{"compound": "La2GeCl2", "space_group": "C2/m", "method": "r2SCAN+rVV10", "volume per atom [Å³/atom]": 29.0}
{"compound": "HfTaN3", "space_group": "Pmm2", "method": "r²SCAN", "volume per atom [Å³/atom]": 10.8}
{"compound": "triclinic V2K4O7", "space_group": "P1", "method": "r²SCAN", "volume per atom [Å³/atom]": 17.4}
{"compound": "monoclinic SbBO3", "space_group": "P21/c", "method": "r²SCAN", "volume per atom [Å³/atom]": 14.4}
{"compound": "orthorhombic NiMgSi", "space_group": "Cmcm", "method": "r²SCAN", "volume per atom [Å³/atom]": 13.3}
{"compound": "rhombohedral YRbS2", "space_group": "R-3m", "method": "LDA", "volume per atom [Å³/atom]": 25.4, "lab value": "volume = 26.95 Å³/atom (302 K, diffraction)"}
{"compound": "half-Heusler NiMgSb", "method": "LDA", "volume per atom [Å³/atom]": 17.6}
{"compound": "ThTcSi", "space_group": "P4/nmm", "method": "GGA-PBEsol", "volume per atom [Å³/atom]": 20.3}
{"compound": "tetragonal TaScC2", "space_group": "I41/amd", "method": "r²SCAN", "volume per atom [Å³/atom]": 11.6}
{"compound": "Mg2HgTe3", "space_group": "Imm2", "method": "r2SCAN+rVV10", "volume per atom [Å³/atom]": 33.8}
{"compound": "cubic Be20Co2Mo", "space_group": "Fd-3m", "method": "r²SCAN", "volume per atom [Å³/atom]": 8.7}
{"compound": "tetragonal PtNa2H4", "space_group": "I4/mmm", "method": "r²SCAN", "volume per atom [Å³/atom]": 12.7, "lab value": "volume = 13.49 Å³/atom (diffraction)"}
{"compound": "rhombohedral P8S19", "space_group": "R3", "method": "r2SCAN+D4", "volume per atom [Å³/atom]": 29.7}
{"compound": "orthorhombic MgLi7N3", "space_group": "Amm2", "method": "r²SCAN", "volume per atom [Å³/atom]": 12.0}
{"compound": "trigonal ordered Ta1.5Nb0.5C", "space_group": "P3m1", "method": "RPBE", "volume per atom [Å³/atom]": 14.2}
{"compound": "orthorhombic GaPd2La", "space_group": "Cmcm", "method": "r²SCAN", "volume per atom [Å³/atom]": 19.9}
{"compound": "KBaBiSb2", "space_group": "Imm2", "method": "r2SCAN+rVV10", "volume per atom [Å³/atom]": 35.9}
{"compound": "tetragonal Sn2PbLi3", "space_group": "P4/mmm", "method": "r²SCAN", "volume per atom [Å³/atom]": 21.4}
{"compound": "trigonal Sn2CaGe2", "space_group": "P-3m1", "method": "MACE-MPA-0 (machine-learned potential)", "volume per atom [Å³/atom]": 26.9}
{"compound": "kotulskite (PdTe)", "space_group": "P63/mmc", "system": "at 2 GPa", "method": "GGA-PBE", "volume per atom [Å³/atom]": 21.6, "lab value": "PdTe (P63/mmc) at ambient pressure: volume = 21.17 Å³/atom (diffraction)"}
{"compound": "WRuCuAl5", "space_group": "P4/mmm", "method": "r²SCAN", "volume per atom [Å³/atom]": 14.1}
{"compound": "2H-Si0.5Ge0.5", "system": "-0.8% (0001) biaxial strain", "method": "GGA-PBEsol", "volume per atom [Å³/atom]": 20.9}
{"compound": "Lu(BF4)F2", "space_group": "P-4", "method": "r²SCAN", "volume per atom [Å³/atom]": 13.7}
{"compound": "cubic Lu3LaS4", "space_group": "Pm-3m", "method": "SevenNet-0 (machine-learned potential)", "volume per atom [Å³/atom]": 21.0}
{"compound": "rhombohedral VHfF6", "space_group": "R-3", "method": "r²SCAN", "volume per atom [Å³/atom]": 16.2, "lab value": "VHfF6 (Fm-3m): volume = 16.25 Å³/atom (diffraction)"}
{"compound": "orthorhombic Ti2HfK6O9", "space_group": "Amm2", "method": "r²SCAN", "volume per atom [Å³/atom]": 16.4}
{"compound": "tetragonal CrK2F6", "space_group": "I4/mmm", "method": "r2SCAN+rVV10", "volume per atom [Å³/atom]": 14.4}
{"compound": "monoclinic Mo2WGeSi5", "space_group": "Cm", "method": "MACE-MPA-0 (machine-learned potential)", "volume per atom [Å³/atom]": 13.8}
{"compound": "cubic Al", "space_group": "Fm-3m", "system": "external pressure of 5 GPa", "method": "GGA-PBE", "volume per atom [Å³/atom]": 15.6, "lab value": "Al (Fm-3m) at ambient pressure: volume = 16.60 Å³/atom (diffraction)"}
{"compound": "perovskite ZnKF3", "space_group": "Pm-3m", "method": "r²SCAN", "volume per atom [Å³/atom]": 13.3, "lab value": "volume = 13.29 Å³/atom (diffraction)"}
{"compound": "rhombohedral HgNaF2", "space_group": "R-3m", "method": "r²SCAN", "volume per atom [Å³/atom]": 15.8}
{"compound": "LiInSe2", "space_group": "P-3m1", "method": "HSEsol", "volume per atom [Å³/atom]": 21.0}